Computed values

Formula & Space group & Case & Theory & Result & lab value \\
\hline
Ir5Pt & Cmmm & - & hybrid DFT (HSE06) & volume 14 Å3/atom & - \\
beta-trilithium phosphate & - & - & DFT (r2SCAN) & average phonon frequency of the Li atoms 431 cm-1; average phonon frequency of the P atoms 643 cm-1; average phonon frequency of the O atoms 513 cm-1 & - \\
Ruddlesden-Popper Ba2SnO4 & I4/mmm & (001) surface & DFT (r2SCAN) & surface energy σ 0.6 J/m² & - \\
La2FeAl & Cm & - & DFT (r2SCAN) & average Bader volume of La 34.5 Å³; average Bader volume of Fe 25.4 Å³; average Bader volume of Al 17.4 Å³ & - \\
Cu2CdSnTe3S & Cm & - & r²SCAN+rVV10 & volume 27 Å3/atom & - \\
La3Cu4Zn2 & C2/m & - & DFT (r2SCAN) & single-crystal elastic constant C46 -0.7 GPa & - \\
CsAgSiTe3 & P222_1 & - & r²SCAN+rVV10 & volume 37 Å3/atom & - \\
Zn2InGa3 & C2/m & - & DFT (r2SCAN) & Zn 3d orbital occupancy per atom 9.9; occupied Zn 3d band center relative to the Fermi level -7.93 eV; In 5s orbital occupancy per atom 1.4; occupied In 5s band center relative to the Fermi level -4.93 eV; In 5p orbital occupancy per atom 1.9; occupied In 5p band center relative to the Fermi level -3.53 eV & - \\
K4GaBr7 & C2 & - & r²SCAN+rVV10 shifted to the HSE06 gap & direct optical absorption onset E_onset at 1 μm⁻¹ 4.08 eV; calculated absorption onset energy minus bandgap 0.13 eV; direct optical absorption onset E_onset at 10 μm⁻¹ 4.41 eV; 589 nm absorption coefficient due to k-conserving transitions 0.00 per μm; photovoltaic efficiency limit of a 0.5 μm film from direct optical transitions 0.0 % & - \\
MgCoP4O12 & C2/c & - & r²SCAN+U & Mg-site V_zz 0.61 ×10²¹ V/m²; η_Q(Mg) 0.32; magnitude of e²qQ/h at the Mg site 2.93 MHz; highest Mg NQR frequency 0.861 MHz; Co-site V_zz -9.03 ×10²¹ V/m²; η_Q(Co) 0.86 & - \\
CsLaMo2O8 & P-3m1 & - & r²SCAN shifted to the HSE06 gap & n_∞ 1.75; clamped-ion dielectric permittivity ε(∞) 3.07; 589 nm refractive index 1.79; static electronic birefringence 0.038; double refraction for 589 nm light 0.039; V-number 31 & - \\
InAl3Sb4 & P-43m & neutral In monovacancy, in the indium-rich limit & r²SCAN+rVV10 & E_f (unrelaxed) 3.48 eV; total moment difference (final − initial) 1.1 μB & - \\
Pr2C2H & P21/m & spin-orbit: if heavy & phonons alone in r²SCAN, at 300 K & resistivity due to phonon scattering at 300 K, calculated with the r2SCAN functional and any correction for spin-orbit interaction 39.79 micro-ohm cm; electronic mean free path ℓ at T = 300 K from r²SCAN, with any spin–orbit coupling correction included 4.9 nm & - \\
Pd8As2S & C2/m & - & DFT (r2SCAN) & ħω_p 3.52 eV; r.m.s. Fermi speed 3.80 ×10⁵ m/s; ρ_0λ product 16.6 ×10⁻¹⁶ Ω m²; lowest plasma frequency ω_p 2.69 eV; maximum Drude plasma frequency 3.96 eV; resistivity scaling figure of merit ρλ for the best axis 13.4 ×10⁻¹⁶ Ω m² & - \\
YRu2Sb2 & I4/mmm & - & DFT (r2SCAN) & formation energy -0.5 eV/atom & - \\
Nb5VMo4 & P4/mmm & - & DFT (r2SCAN) & modulus of rigidity (G) 64.9 GPa; E-modulus 175 GPa; transverse contraction ratio 0.35; density 9.01 g/cc; modulus of hydrostatic compression 196 GPa; universal anisotropic index 1.0 & - \\
AuOF & R-3 & Cl-for-F substitution & r²SCAN with HSE06 band edges & E(+/0) - E_VBM 0.28 eV; E_CBM - E(+/0) 2.94 eV & - \\
NaNpOsO6 & P-31c & - & DFT (r2SCAN) & net magnetization 0.0 Bohr magnetons per atom & - \\
Ba2AgZn3Bi4 & P-4m2 & - & r²SCAN+rVV10 & Ba 5d PDOS at E_F (states/eV/Ba atom) 0.24; Ag 4d PDOS at E_F (states/eV/Ag atom) 0.014; Zn 3d PDOS at E_F (states/eV/Zn atom) 0.006; Bi 6s PDOS at E_F (states/eV/Bi atom) 0.025; Bi 6p PDOS at E_F (states/eV/Bi atom) 0.31 & - \\
Ba2Pd6AgSb & C2/m & - & DFT (r2SCAN) & average Ba Bader charge 1.34 e; average Pd Bader charge -0.45 e; average Ag Bader charge -0.22 e; average Sb Bader charge 0.27 e & - \\
NiAgIn4 & P4/mmm & - & SevenNet-l3i5 (machine-learned potential) & Hill shear modulus 14.28 GPa; E_VRH 39.47 GPa; elastic constant C11 78.85 GPa; elastic constant C12 51.17 GPa; elastic constant C13 43.91 GPa; elastic constant C33 69.36 GPa & - \\
CsLiO2Cl & Cm & - & SOGGA & volume 23 Å3/atom & - \\
KSmP2S6 & P2_1 & for T = 300 K & DFT (r2SCAN) & a-axis lattice thermal conductivity 1.3 W/m·K; κ_ph ∥ b 1.4 W/m·K; κ_lat (c axis) 0.56 W/m·K & - \\
CsRbSnTeS2 & C2/m & - & r²SCAN+rVV10 & m_e* 0.79 mₑ & - \\
Tl2BaThS4 & P2/m & - & r²SCAN+rVV10 shifted to the HSE06 gap & calculated absorption onset energy minus bandgap 0.48 eV; direct optical absorption onset E_onset at 10 μm⁻¹ 3.49 eV; 589 nm absorption coefficient due to k-conserving transitions 0.00 per μm; photovoltaic efficiency limit of a 0.5 μm film from direct optical transitions 8.5 % & - \\
UNi4Sn & F-43m & (110) face, terminated by a half layer of Ni, with UNi2Sn beneath & DFT (r2SCAN) & local magnetic moment of the topmost U atoms 1.97 μB & - \\
Be3HgZn3S7 & R3m & - & hybrid DFT (HSE06) & volume 18 Å3/atom & - \\
Mg30FeSnO32 & P4/mmm & - & r²SCAN+U & Fe-site V_zz 9.96 ×10²¹ V/m²; η_Q(Fe) 0.00; Sn-site V_zz 0.38 ×10²¹ V/m²; η_Q(Sn) 0.00 & - \\
Li2TeO3 & P321 & - & DFT (PBEsol) & volume 13 Å3/atom & Li2TeO3 (C2/m): volume = 27.53 Å³/atom (diffraction) \\
LuAP & Cmcm & - & DFT (r2SCAN) & average Lu Bader charge 2.26 e; average Al Bader charge 2.56 e; average O Bader charge -1.61 e & - \\
nickel ultraphosphate & P-1 & - & hybrid DFT (HSE06) & clamped-ion dielectric permittivity ε(∞) 2.56; refractive index n 1.60; refractive index anisotropy (Δn) 0.016; optical reflectivity at photon energies below E_g 0.053; high-frequency polarizability α_∞ 16.0 Å³ per formula unit & - \\
BiPS2I2 & Pm & - & rVV10 & m_e* 0.27 mₑ & - \\